monoclinic dysprosium magnesium titanium oxide Dy2MgTiO6 [#14] was studied in r2SCAN0, where its atomic volume equals 11.1 Å3/atom. Within HSE06+D3, rhombohedral zirconium titanium tin sulfide ZrTiSnS6 [#146] is found to have an atomic volume of 22.2 Å3/atom. monoclinic Mn3Ge5Br16 [#8] was studied in r2SCAN+U+rVV10, where its atomic volume equals 29.1 Å3/atom. tetragonal SrZn12 intermetallic [#139] was studied in r²SCAN, where its atomic volume equals 15.9 Å3/atom. Within PET-MAD-S 1.6 (machine-learned potential), AuCuIn4 [P4/mmm] (-0.5% biaxial strain in the (110) plane) is found to have an atomic volume of 22.2 Å3/atom. Within GGA-PBEsol, V3GaC [Pm-3m] is found to have an atomic volume of 12.2 Å3/atom. Within HSE, tetragonal calcium ruthenium oxide CaRu2O5 [#136] is found to have an atomic volume of 11.6 Å3/atom. Within r²SCAN, C15 UMn2 (remark: doubtful) is found to have an atomic volume of 16.3 Å3/atom. In experiments on UMn2 (Fd-3m), the volume is 15.28 Å³/atom (diffraction). hexagonal calcium arsenide CaAs [#189] was studied in PET-MAD-S 1.6 (machine-learned potential), where its atomic volume equals 26.5 Å3/atom. In the lab, CaAs (P-62m) shows a volume of 26.39 Å³/atom (diffraction). CsLiH2 [R3m] was studied in optB88-vdW, where its atomic volume equals 19.7 Å3/atom. Within r²SCAN, HfTi2Pt9 [P4/mmm] is found to have an atomic volume of 15.4 Å3/atom. Hg4SeTe3 [Pmm2] was studied in HSE, where its atomic volume equals 33.9 Å3/atom. Within GGA-PBEsol, Au12Sn3Sb [Fmm2] (remark: doubtful: it relaxed to a cell whose proportions differ from the given one's by over 8%) is found to have an atomic volume of 18.5 Å3/atom. Within GGA-PBEsol, Mo4Au3O12 [Im-3] is found to have an atomic volume of 11.7 Å3/atom. Within r²SCAN, tetragonal MnFe3Pt12 intermetallic [#123] is found to have an atomic volume of 14.7 Å3/atom. tetragonal titanium antimonide Ti5Sb3 [#140] was studied in PET-OMat-S (machine-learned potential), where its atomic volume equals 18.8 Å3/atom. Experiment gives Ti5Sb3 (Pnma) a volume of 19.00 Å³/atom (diffraction). rhombohedral CsLaSTe [#160] (-1.2% equibiaxial strain in (0001)) was studied in HSE, where its atomic volume equals 37.1 Å3/atom. InCuFe2S4 [I-42m] (-0.75% biaxial strain in the (001) plane) was studied in GGA-PBEsol, where its atomic volume equals 18.7 Å3/atom. tetragonal Zn4As2Se [#81] was studied in r2SCAN+rVV10, where its atomic volume equals 20.8 Å3/atom. Within GGA-PBE, α-quartz GeO2 [P3121] is found to have an atomic volume of 14.4 Å3/atom. When it is measured, the volume is 13.53 Å³/atom (diffraction). Within r2SCAN+rVV10, tetragonal potassium magnesium antimonide KMg4Sb3 [#123] is found to have an atomic volume of 30.1 Å3/atom. Within r²SCAN, tetragonal TaCuSn2 intermetallic [#129] is found to have an atomic volume of 18.6 Å3/atom. C12H8N4O9 [P-1] was studied in r2SCAN+rVV10, where its atomic volume equals 9.8 Å3/atom. tetragonal lanthanum gold nitride LaAuN [#129] was studied in r²SCAN, where its atomic volume equals 18.4 Å3/atom.